Simulation summary

We ran r²SCAN on the 119Sn Mössbauer spectrum of Ca2Ir2Zn3Sn [Cm] and found that its isomer shift against CaSnO3 or SnO2 (Sn) is 1.80 mm/s, its quadrupole splitting (Sn) is -0.57 mm/s, its field gradient Vzz (Sn) is 6.33 ×10²¹ V/m² and its field gradient's asymmetry (Sn) is 0.77. We ran r²SCAN on the (10-10) facet of Ir6WTa [P-6m2] (terminated by 2 Ir over TaIr) and found that its work function is 5.11 eV. When V_Al migration in wurtzite aluminum nitride (q=-3) is calculated with HSE06 (remark: not checked against measurements), the migration barrier (one hop, over the shortest distance, 3.07 Å) is 2.47 eV. We ran r²SCAN on CuAu4Si [P-1] and found that its shear modulus is 23.4 GPa, its Young's modulus is 66.1 GPa, its Poisson ratio is 0.41, its density is 14.5 g/cm³, its hydrostatic bulk modulus is 126 GPa and its universal anisotropy index is 1.3. When LiZrCl4 [P2/m] is calculated with HSE06, the theoretical band gap is 0.00 eV. We ran HSE06 on HfRuTe [F-43m] and found that its theoretical least direct gap is 0.75 eV, its theoretical band gap with spin-orbit coupling is 0.74 eV and its theoretical least direct gap with spin-orbit coupling is 0.74 eV. When Sc5CN4 [I4/m] is calculated with r²SCAN, the elastic constant (C11) is 377 GPa, the elastic constant (C12) is 107 GPa, the elastic constant (C13) is 114 GPa, the elastic constant (C33) is 381 GPa, the elastic constant (C44) is 144 GPa and the elastic constant (C66) is 141 GPa. We ran r²SCAN+D4 on Zn3CdSeTe3 [R3m] (under an applied pressure of 8 GPa) and found that its lowest optical phonon at the zone centre (negative if imaginary) is 19.10 cm⁻¹, its mean electronic relative permittivity is 7.406 and its long-wavelength refractive index (mean over directions) is 2.721. We ran r²SCAN+U on CoAgCa2F8 [Cmmm] (remark: has imaginary modes; without LO-TO splitting) and found that its highest zone-center phonon frequency is 483 cm⁻¹. When a F_Se center in GaCd2AgSe4 [I-42m] is calculated with HSE06, the transition level above valence band (+1/0) is 1.43 eV and the transition level below conduction band (+1/0) is 0.01 eV. Measurements on AuI (P42/ncm) find a volume of 32.48 Å³/atom (diffraction). When AuI [Cmcm] is calculated with r²SCAN+D3(BJ), the volume is 34.0 Å³ per atom. When RuCr5V6 [Immm] is calculated with r²SCAN, the resistivity times mean free path along worst axis is 10.5 ×10⁻¹⁶ Ω m² and the spin polarisation of current is -11 %. We ran r²SCAN with HSE06 band edges on the Pt2Ga3/ZnO(000-1) interface (remark: this method failed its lab check) and found that its electron barrier is 0.15 eV and its hole barrier is 2.35 eV. When PdSnS3 [Pbam] is calculated with r²SCAN+rVV10, the net magnetic moment is 0.00 μB per atom. When Mg2SrSb2 [P-3m1] is calculated with r²SCAN, the net magnetic moment is 0.00 μB per atom. We ran r²SCAN+rVV10 on UHBrCl [R3m] and found that its volume is 22.7 Å³ per atom. When NiSrP2O7 [P21/c] is calculated with r²SCAN+U and HSE06, the strongest infrared line is 1101 cm-1, the strongest infrared line's intensity is 1128 km/mol, the total infrared intensity is 7185 km/mol and the highest polar longitudinal frequency is 1206 cm-1. When Y2B2O4SeS [Cm] is calculated with SevenNet-l3i5 (machine-learned potential), the volume is 19.5 Å³ per atom. We ran vdW-DF-cx on ZrTe [Fm-3m] and found that its density of states within about 0.2 eV of the Fermi level is 1.026 states/eV per atom, its mean Fermi velocity is 5.815 10⁵ m/s and its energy relative to the P-6m2 structure is 404.5 meV/atom. We ran r²SCAN on Pd3IrBa8 [C222] and found that its nearest neighbours (Ba–Ir) is 3.04 Å and its nearest neighbours (Ba–Pd) is 3.17 Å. We ran r²SCAN + SOC on electrons in Nd2O2S [P-3m1] and found that its Seebeck coefficient at 300 K (doping 1e+18 per cm³) is -498 μV/K, its Seebeck coefficient at 300 K (doping 1e+19 per cm³) is -302 μV/K, its Seebeck coefficient at 300 K (doping 1e+20 per cm³) is -127 μV/K and its Seebeck coefficient at 300 K (doping 1e+21 per cm³) is -33 μV/K. When SiBON glass (38.8 at.% Si, 3.8 at.% B, 5.7 at.% O and 51.7 at.% N) is calculated with r²SCAN+rVV10 (remark: a learned potential made the glass), the harmonic heat capacity (500 K) is 0.975 J/(g K) and the harmonic heat capacity (600 K) is 1.05 J/(g K). When SnNdRbBr6 [P312] is calculated with r²SCAN+rVV10, the electrons per atom (filled shells, Br 4p) is 5.4 and the band centre from the valence band top (filled shells, Br 4p) is -2.06 eV. We ran r²SCAN+U and HSE06 on CrGeSbO6 [P42nm] and found that its strongest infrared line is 511 cm-1, its strongest infrared line's intensity is 2423 km/mol, its total infrared intensity is 7408 km/mol and its highest polar longitudinal frequency is 808 cm-1.